DFT results

formula & symmetry & experimental value & method & result \\
\hline
CaNi2As2 & P-3m1 & CaNi2As2 (I4/mmm): Sommerfeld coefficient 9.3 mJ/(mol K²) (from 2 to 10 K, from the heat capacity, on a single crystal) & PBEsol+DMFT & electronic specific heat coefficient 8.790 mJ/(mol K²) \\
SnFeY₄ & P1̄ & - & DFT (r2SCAN) & E_hull 105 meV/atom; atomisation energy per atom 4.35 eV per atom; total DOS at the Fermi energy 0.48 per eV per atom; γ_band 6.78 mJ/(mol K²); ρ_calc 5.33 g/cm3; formation energy with SOC -0.285 eV per atom \\